Computed values

Compound & Symmetry & System & Method & Remark & Result & measured \\
\hline
SnThOSe$_2$ & No. 129 & - & r²SCAN+rVV10 & - & net magnetic moment μ 0.0 μB per atom & - \\
rocksalt calcium oxide & No. 225 & - & DFT (PBEsol) & - & a-axis lattice constant 4.768 angstrom; D$_{calc}$ 3.436 g/cm³; mean NN distance 2.384 angstrom; smallest first-neighbour distance of calcium 2.384 angstrom; longest center-to-vertex distance in the Ca coordination polyhedron 2.384 angstrom & a = 4.8 Å (sodium chloride structure, 298 K), density 3300 kg/m³ (cubic, 293 K) \\
Eu2GeSe4 & P21 & - & r²SCAN+rVV10 & - & theoretical direct gap E$_g$^dir 0.13 eV & - \\
TaGeC2 & R3m & - & DFT (PBEsol) & without LO-TO splitting & highest Γ-point phonon frequency 630 cm^-1 & - \\
LuSeCl & Pmmn & - & GW (G0W0@r²SCAN) & - & theoretical band gap E$_g$ 3.9 eV & - \\
InTlCl$_2$ & No. 166 & - & r²SCAN+rVV10 & - & net magnetic moment μ 0.0 μB per atom & - \\
MnCuF$_5$ & No. 2 & - & r2SCAN meta-GGA & - & theoretical direct gap E$_g$^dir 0.52 eV & - \\
AuTlS$_2$ & No. 12 & - & r2SCAN meta-GGA & - & net magnetic moment μ 0.0 μB per atom & - \\
pyrite-type platinum dibismuthide & - & - & DFT (PBEsol) & - & longitudinal acoustic velocity (polycrystalline average) 3.181 km/s; transverse elastic wave velocity in the polycrystal 1.499 km/s; Debye temperature from elastic constants 171.0 K & Debye temperature 199 K (cubic beta phase, single crystal, calorimetric, relaxation calorimetry) \\
cubic zinc selenide & - & ε = -2.4% along [001], all other strain components zero & HSE06 hybrid DFT & - & theoretical lowest direct band-gap energy E$_{dir}$ 2.572 eV & unstrained ZnSe (cubic, F-43m): band gap 2.67 eV (300 K) \\
ReSiB & No. 62 & - & r2SCAN meta-GGA & - & net magnetic moment μ 0.0 μB per atom & - \\
ErSc$_3$O$_6$ & P$\bar{1}$ & spin polarisation off & r2SCAN meta-GGA & 4f levels left out & theoretical direct gap E$_g$^dir 4.65 eV & - \\
Cu$_2$BiNaO$_4$ & No. 63 & - & a study of an altermagnet's splitting in HSE06 (with r²SCAN's k-mesh correction) & - & HSE06 mean altermagnetic band splitting 0.042 eV & - \\
TeO2 & P21/c & - & HSE06 hybrid DFT & - & theoretical direct gap E$_g$^dir 3.34 eV & TeO2 (alpha-TeO2 (paratellurite), P41212): smallest direct gap 3.79 eV (powder, diffuse reflectance spectroscopy) \\
BaLi$_2$Ge$_2$ & No. 139 & - & r²SCAN+rVV10 & - & formation energy -0.5 eV per atom & - \\
LiGeTaO$_5$ & No. 15 & - & DFT (PBE) & - & net magnetic moment μ 0.0 μB per atom & - \\
AuCsP & No. 64 & - & r²SCAN+rVV10 & - & D$_{calc}$ 6.64 g/cm³; signed distance to the hull of all other phases (positive above) -34 meV per atom; atomisation energy per atom 3.30 eV per atom & - \\
ordered Sc$_{0.5}$In$_{0.5}$N & No. 123 & - & PET-MAD-S 1.6 (machine-learned potential) & - & bulk elastic modulus 195 GPa & - \\
beta-lutetium pyrosilicate & - & - & HSE06 hybrid DFT & - & theoretical band gap E$_g$ 6.5 eV & optical gap 7.15 eV (10 K, exciton peak in synchrotron VUV luminescence excitation) \\
Mg2FeH6 & Fm-3m & - & HSE06 hybrid DFT & - & theoretical lowest direct band-gap energy E$_{dir}$ 4.244 eV & - \\
SrCaPd2N2 & Pmmm & - & r²SCAN+rVV10 & - & net transport spin polarization along the majority-spin direction 0.0 %; root mean square Fermi velocity 5.50 10⁵ m/s; minimum plasma energy ħω_p over all directions 1.17 eV; resistivity–MFP product 12.7 10⁻¹⁶ Ω m²; ρλ figure of merit along the optimum axis 4.5 10⁻¹⁶ Ω m²; resistivity–mean free path product along the least favorable axis 177.3 10⁻¹⁶ Ω m² & - \\
PbSb2O6-type strontium metaantimonate & No. 162 & -1% uniaxial deformation along [0001] & DFT (PBEsol) & - & orientationally averaged effective hole mass (harmonic average) 3.485 m_e; elastic strain energy 0.490 meV per atom; tension-positive uniaxial stress -0.845 GPa & - \\
C & Fd-3m & at 12 GPa & DFT (PBE) & - & V/N 6 Å³ per atom & C (Fd-3m) at ambient pressure: volume 5.67 Å³/atom (323 K, diffraction) \\
B1 barium telluride & - & +1.5% uniaxial deformation along [110] & DFT (PBEsol) & - & bulk elastic modulus 31 GPa & unstrained BaTe (Fm-3m): bulk modulus 35.8 GPa \\